Calculations on CuRhS<sub>2</sub> (space group R-3m) with HISS yield a V/N of 18 Å³/atom.
With rev-vdW-DF2, we obtain for Cr3Si-type V<sub>3</sub>Ge an isotropic shear modulus of 45.1 GPa, an E<sub>iso</sub> of 126 GPa, an orientation-averaged Poisson's ratio of 0.391, an elastic stiffness c11 of 246 GPa, an elastic stiffness c12 of 165 GPa and an elastic stiffness c13 of 165 GPa. Experimentally, V3Ge (Pm-3n) has a C11 of 296.6 GPa (single crystal, 300 K, ultrasonic pulse technique) and a C12 of 113.3 GPa (A15, single crystal, 77 K).
With DFT (r2SCAN), we obtain for Na<sub>2</sub>Ba<sub>3</sub>(CN<sub>2</sub>)<sub>4</sub> (space group P2<sub>1</sub>/c) an electron effective mass m* of 3.60 m0.
Calculations on MnFe2Al (space group Fm-3m) with DFT-PBEsol (remark: not the ground state) yield a lowest zone-centre optic mode frequency (negative when imaginary) of 247.4 1/cm.
With DFT-PBEsol, we obtain for the Nb<sub>5</sub>Mo<sub>4</sub>Fe (110) surface (space group P4/mmm) (9.0 Å film) a vacuum work function of 4.5 eV.
Calculations on Ge on Ga's site in Ba2GaGeN (space group P21/m) with r2SCAN+rVV10 with HSE06 band edges (remark: further charges may be stable) yield a transition level ε(1+/0) measured from the VBM of 0.37 eV and a transition level ε(1+/0) measured down from the CBM of 0.01 eV.
With hybrid DFT (HSE06), we obtain for KPbFe<sub>2</sub>Br<sub>8</sub> (space group C2/m) a calculated smallest valence-to-conduction band separation at the same k-point of 0.17 eV and a calculated E<sub>g</sub> (with SOC) of 0.15 eV.
Calculations on CaCo<sub>3</sub>Pd<sub>4</sub>O<sub>12</sub> (space group Im-3) with r2SCAN+U yield an EFG asymmetry parameter η at the O site of 0.67, a magnitude of C<sub>Q</sub>(O) of 8.62 MHz and a position of the highest-frequency peak in the oxygen NQR spectrum of 2.41 MHz.
With DFT (r2SCAN), we obtain for Li<sub>2</sub>SiO<sub>3</sub> (space group Cmc2<sub>1</sub>) an average Bader volume per Li atom of 3.0 Å^3, an average Bader volume per Si atom of 2.8 Å^3 and an average Bader volume per O atom of 16.5 Å^3.
With DFT (r2SCAN), we obtain for TiIn<sub>2</sub>Sn (space group Cmce) a largest site-resolved magnetic moment of 0.64 Bohr magnetons, a saturation magnetization of 0.00 T, an unsigned degree of spin polarisation at E<sub>F</sub> of 0.00 % and a lowest energy among non-FM spin configurations, referenced to FM of -13 meV per magnetic atom.
Calculations on Sn<sub>3</sub>SiGe<sub>4</sub> (space group Amm2) with DFT (r2SCAN) yield a V/N of 27 Å³/atom.
With r2SCAN+rVV10, we obtain for Fm-3m NiSi<sub>2</sub>(111)/P4<sub>1</sub>2<sub>1</sub>2 TeO<sub>2</sub>(110) (remark: this method failed a lab check: work of separation) an interface separation energy of 0.85 J/m^2.
With DFT (r2SCAN), we obtain for SrMg<sub>4</sub>Pt (space group Pmma) an imaginary part of the interband dielectric function at 0.5 eV of 88, an imaginary part of the interband dielectric function at 0.75 eV of 52, an imaginary part of the interband dielectric function at 1 eV of 35, an imaginary part of the interband dielectric function at 1.25 eV of 24, an imaginary part of the interband dielectric function at 1.5 eV of 17 and an imaginary part of the interband dielectric function at 2 eV of 12.
With DFT (r2SCAN), we obtain for Fe<sub>5</sub>Al<sub>8</sub> (space group I-43m) a bulk elastic modulus of 133 GPa.
With DFT (r2SCAN), we obtain for C14 Laves phase Mg<sub>2</sub>Cu<sub>3</sub>Si a λ<sub>e</sub>-ph of 0.20, a relative contribution of the three lowest phonon branches to λ of 10 %, a superconducting transition temperature of 0.00 K, a superconducting critical temperature T<sub>c</sub> (anisotropic calculation) of 0.00 K, a Sommerfeld constant γ including the electron-phonon factor (1 + λ) of 3.6 mJ/(K² mol of formula units) and a spin-summed density of states at the Fermi energy of 0.21 per eV per atom.
With DFT (r2SCAN), we obtain for Sr<sub>2</sub>Ag<sub>4</sub>InGa<sub>3</sub> (space group P-4m2) an elastic constant C<sub>11</sub> of 88.7 GPa, an elastic constant C<sub>12</sub> of 31.2 GPa, an elastic constant C<sub>13</sub> of 54.1 GPa, an elastic constant C<sub>33</sub> of 87.9 GPa, an elastic constant C<sub>44</sub> of 26.0 GPa and an elastic constant C<sub>66</sub> of 19.0 GPa.